DFT results

Calculations on Ca3Ag(CO3)4 (space group C2) with DFT-r2SCAN yield a field gradient Vzz (Ag) of -6.24 ×10²¹ V/m² and a field gradient's asymmetry (Ag) of 0.40.

With r²SCAN+rVV10, we obtain for the barium cadmium antimonide Ba3Cd2Sb4 (space group #12) a states at Fermi level with spin-orbit coupling of 0.11 per eV per atom.

With DFT-r2SCAN, we obtain for ZrRu2 (space group P63/mmc) a bulk modulus of 233 GPa.

With r²SCAN+U, we obtain for the cobalt gold indium oxide CoAu2InO6 (space group #15) a nearest neighbours (Co–O) of 1.90 Å, a nearest neighbours (Au–O) of 1.98 Å and a nearest neighbours (In–O) of 2.15 Å.

With r²SCAN+rVV10, we obtain for the strontium zinc antimonide SrZnSb (space group #12) (600 K) a lattice thermal conductivity (a) of 1.5 W/(m K), a lattice thermal conductivity (b) of 1.2 W/(m K) and a lattice thermal conductivity (c) of 0.84 W/(m K).

With an estimate of Ce³⁺'s light (r²SCAN+U ΔSCF and a learned potential's force constants), we obtain for GdSiBO5 (space group P21/c) an estimated Stokes shift of Ce³⁺ of 0.17 eV and an estimated width of each of Ce³⁺'s two emission bands at 300 K of 174 meV.

With DFT-r2SCAN, we obtain for Zr3Ga5 (space group Cmcm) (remark: metallic, and in good metals electrons carry most of the heat) an electronic thermal conductivity by Wiedemann Franz at 300 K of 18 W/(m K), a bulk over shear modulus of 1.99, a longitudinal sound speed of 5.24 km/s, a transverse sound speed of 2.88 km/s, a mean sound speed of 3.21 km/s, a Debye temperature of 366 K and a minimum lattice thermal conductivity of 0.90 W/(m K).

Calculations on the Ba-Ca-Mg compound BaCa2Mg2 (space group #127) with DFT-r2SCAN yield an interband ε2 (0.5 eV) of 88, an interband ε2 (0.75 eV) of 44, an interband ε2 (1 eV) of 26, an interband ε2 (1.25 eV) of 19, an interband ε2 (1.5 eV) of 12 and an interband ε2 (2 eV) of 8.7.

With r²SCAN+rVV10, we obtain for HfSnN2 (space group R3m) a density of 8.75 g/cm³, an energy above competing phases of 300 meV/atom and a cohesive energy of 5.78 eV/atom.

Calculations on ScVNi2Sn2 (space group Pmn21) with r²SCAN shifted to the HSE06 gap yield a refractive index at 589 nm (along a) of 3.73, a refractive index at 589 nm (along b) of 3.98 and a refractive index at 589 nm (along c) of 4.07.

Calculations on the neutral oxygen vacancy in lanthanum copper oxide LaCu7O12 (space group #204) (supercell of 40 atoms) with DFT-HSE06 yield a density of states within about 0.4 eV of the Fermi level of 0.231 states/eV per atom.

With DFT-r2SCAN, we obtain for the magnesium manganese chromium selenide MgMnCr2Se6 (space group #146) a volume of 21 Å³/atom.

With DFT-r2SCAN, we obtain for the Hf-Au-Al compound Hf3Au2Al4 (space group #12) a mean Bader charge (Hf) of 1.28 e, a mean Bader charge (Au) of -2.71 e and a mean Bader charge (Al) of 0.39 e.

With DFT-r2SCAN, we obtain for PuPO (space group #63) a plasma frequency of 3.16 eV, a rms Fermi velocity of 2.95 ×10⁵ m/s, a resistivity times mean free path of 23.4 ×10⁻¹⁶ Ω m², a lowest plasma frequency of 1.26 eV, a highest plasma frequency of 4.89 eV and a resistivity times mean free path along best axis of 13.6 ×10⁻¹⁶ Ω m².

Calculations on migration of the sodium interstitial in tin(IV) oxide (rutile, +1 charge state) with DFT-r2SCAN (remark: this method missed its lab check) yield a migration barrier (along [0 0 1]) of 0.26 eV.

Calculations on the (110) surface of Ti3AlC (space group Pm-3m) (ending in TiAlC over 2 Ti and, on the other side, ending in 2 Ti over TiAlC) with DFT-r2SCAN yield a mean surface energy of 2.74 J/m² and a mean tensile surface stress averaged over directions of 2.1 N/m.